ZrSiO4 in I41/amd, on the r2SCAN structure by PBE0 -> theoretical direct band gap 7.51 eV
CsCaMnCl6 in C2, No. 5 by HSE06 -> theoretical direct band gap 2.00 eV
K3Cu(CN)4 in R3c, No. 161 by HSE06 -> theoretical direct band gap 5.62 eV, theoretical band gap with SOC 5.56 eV
SnNbCl6 in C2/m by r2SCAN+rVV10 -> theoretical direct band gap 0.23 eV, theoretical band gap with SOC 0.06 eV
Pa(HPO3)2 in P-3m1, No. 164 by HSE06 -> theoretical direct band gap 3.54 eV
ordered W0.5Mo0.5Se2 in Ama2, No. 40 by HSE06 -> theoretical direct band gap 1.69 eV; vs experiment: W0.5Mo0.5Se2 (alloy, P63/mmc): smallest direct gap 1.6 eV (80 K, reflectance)
weberite-type La3TaO7 by HSE06 -> theoretical direct band gap 5.21 eV, density ρ 7.16 g/cm³, energy relative to competing phases -44 meV/atom; vs experiment: band gap 4.6 eV (orthorhombic weberite)
Rb2CuSbCl6 in Fm-3m, No. 225 by HSE06 -> theoretical direct band gap 2.85 eV, theoretical band gap with SOC 1.59 eV, theoretical minimum direct band gap with spin-orbit coupling 2.62 eV
NaCl-type CsF by r2SCANh -> theoretical direct band gap 7.15 eV
SrLaMgRuO6 in Pc, No. 7 by HSE06 -> theoretical direct band gap 2.74 eV, theoretical band gap with SOC 2.72 eV
Cr2Zr2SiO12 in C2/c, No. 15 by HSE06 -> theoretical direct band gap 3.17 eV
Ba3(BO3)2 in R-3c, No. 167 by GW (G₀W₀@r2SCAN) -> theoretical direct band gap 6.92 eV, quasiparticle residue at the top of the valence band 0.78, CBM quasiparticle weight Z 0.86, theoretical band gap with SOC 6.89 eV, theoretical minimum direct band gap with spin-orbit coupling 6.92 eV